DFT results

| compound | space group | case | method | remark | result | experiment |
|---|---|---|---|---|---|---|
| chalcopyrite CuInS2 | I-42d | - | DFT-HSE06 | - | V/N 21.5 Å^3/atom | volume 21.20 Å³/atom (diffraction) |
| Ba3Nb2S7 | I4/mmm, tetragonal | - | r²SCAN, from the Fermi surface | - | average plasma frequency ω_p 2.95 eV | - |
| Y8S7 | Fm-3m | - | DFT-r2SCAN | - | Y 4d projected DOS at the Fermi level (states/eV per Y atom) 0.85; S 3p projected DOS at the Fermi level (states/eV per S atom) 0.083 | - |
| Ti2PtNiGe2 | P-4m2, tetragonal | - | PBEsol+DMFT | - | largest local d moment surviving at long times in the paramagnet 0.011 Bohr magnetons; maximum instantaneous local moment of a d shell 1.591 Bohr magnetons | - |
| Pt2ZnAl2 | P4/mbm | - | DFT-r2SCAN | - | abs(C_Q) for Al 8.15 MHz; highest-frequency Al NQR line 2.26 MHz | - |
| Pd2AuGaO5 | C2/m, monoclinic | - | DFT-r2SCAN | - | theoretical density 8.40 g/cm³; energy above the lowest-energy combination of other phases 42 meV per atom; crystal binding energy relative to isolated atoms 4.04 eV per atom; density of states at the Fermi level 0.12 per eV per atom | - |
| Ti8Ru3Cu5 | P4mm, tetragonal | - | SevenNet-0 (machine-learned potential) | without LO-TO splitting | highest phonon wavenumber at q = 0 (without LO–TO splitting) 260 cm^-1 | - |
| Sr4BrCl3I4 | P1, triclinic | - | DFT (LDA) | doubtful: it includes the strain energy of another functional's geometry | formation energy per atom -2.46 eV per atom | - |
| Sc5Ga2Sb | I4/mcm | - | DFT-r2SCAN | - | magnetization M 0.26 μB per atom | - |
| Hf2Fe3Al | P6_3/mmc, hexagonal | - | DFT-r2SCAN | - | calculated bandgap 0.00 eV | - |
| CaB2S4 | Cc, monoclinic | - | DFT-r2SCAN | - | energy above the convex hull 50 meV per atom; crystal binding energy relative to isolated atoms 4.76 eV per atom; theoretical density 2.37 g/cm³ | - |
| Tl2HgTe2 | P2_1/m, monoclinic | - | DFT-HSE06 | - | N(E) within ~0.2 eV of E_F 0.344 states/eV per atom | - |
| DyBi2O4I | P4/mmm, tetragonal | europium on the bismuth site, growth conditions giving the lowest defect formation energy | r²SCAN with HSE06 band edges | further charges may be stable | defect formation energy at the valence band maximum (q = 0) 0.38 eV; defect formation energy at the valence band maximum (q = -1) 2.00 eV; defect formation energy at the valence band maximum (q = -2) 5.02 eV | - |
| GdMgPd | P-62m, hexagonal | - | DFT-r2SCAN | - | λ_dip (reflectance) 410 nm; dip reflectance 42 % | - |
| InGeSe3 | P-31m, trigonal | - | AMSET without the carriers' screening of phonons (r²SCAN's bands fitted to HSE06's, with spin-orbit coupling) | - | POP share of the total electron scattering rate at 600 K (pure crystal) 97 %; n-type power factor anisotropy at 600 K (AMSET, best-axis peak over worst-axis value at the same doping) 1.6; maximum n-type power factor along the best axis at 600 K (AMSET) 5.5 μW/(cm K²); n-type electrical conductivity from AMSET at a carrier density of 10¹⁹ cm⁻³ and T = 600 K 177 S/cm; electron drift mobility μ computed using AMSET at a carrier density of 10¹⁹ cm⁻³ and 600 K 111 cm² V⁻¹ s⁻¹ | - |
| Heusler Rh2MnGe | Fm-3m | - | DFT-r2SCAN | - | upper limit of the phonon spectrum 267 cm^-1; average phonon frequency ⟨ω⟩ 175 cm^-1; Debye temperature from the first moment of the phonon density of states 335 K; widest phononic band gap 39 cm^-1; zero-point energy 32.5 meV per atom; specific heat capacity at constant volume c_V (T = 298 K) 0.281 J/(g K) | - |